First-principles data

r2SCAN run on Na2TiTeO6 in P-31c finished: density = 4.23 g/cm³, energy above competing phases = 18 meV/atom, cohesive energy = 4.73 eV/atom
r2SCAN run on NaCl-type lanthanum monosulfide, +3% biaxial strain parallel to (001), zero out-of-plane strain finished: density of states within about 0.2 eV of the Fermi level = 0.609 states/eV per atom, mean Fermi velocity = 6.630 10⁵ m/s, Drude plasma energy (mean over directions) = 5.510 eV, Drude plasma energy (in the basal plane) = 5.404 eV, Drude plasma energy (along c) = 5.715 eV, resistivity times mean free path, ρλ (mean over directions) = 11.93 10⁻¹⁶ Ω m²
r2SCAN run on Cd2GeO4 in Cmcm, (010) surface finished: surface semilocal ionisation energy = 7.72 eV, surface semilocal electron affinity = 6.20 eV
PET-OMAD-S (machine-learned potential) run on rock-salt RbI in Fm-3m finished: bulk modulus = 11 GPa [experiment: bulk modulus = 11.09 GPa (rock salt, single crystal, 298 K, adiabatic, ultrasonic pulse)]
PBE run on copper thiochromite in P2/m finished: energy of formation = -0.55 eV per atom
PBEsol run on magnesium ferrite in I41/amd, +2.4% biaxial strain parallel to (100), zero out-of-plane strain finished: computed band gap = 0.00 eV
PBEsol run on C2NbSi in P-4m2 (remark: without LO-TO splitting) finished: top optical phonon = 786 cm⁻¹
r2SCAN+D3(BJ) run on beta-indium monoselenide finished: computed band gap = 0.87 eV [experiment: band gap = 1.34 eV (as the energy of the lowest free exciton, at 17 K, by optical absorption, on a single crystal)]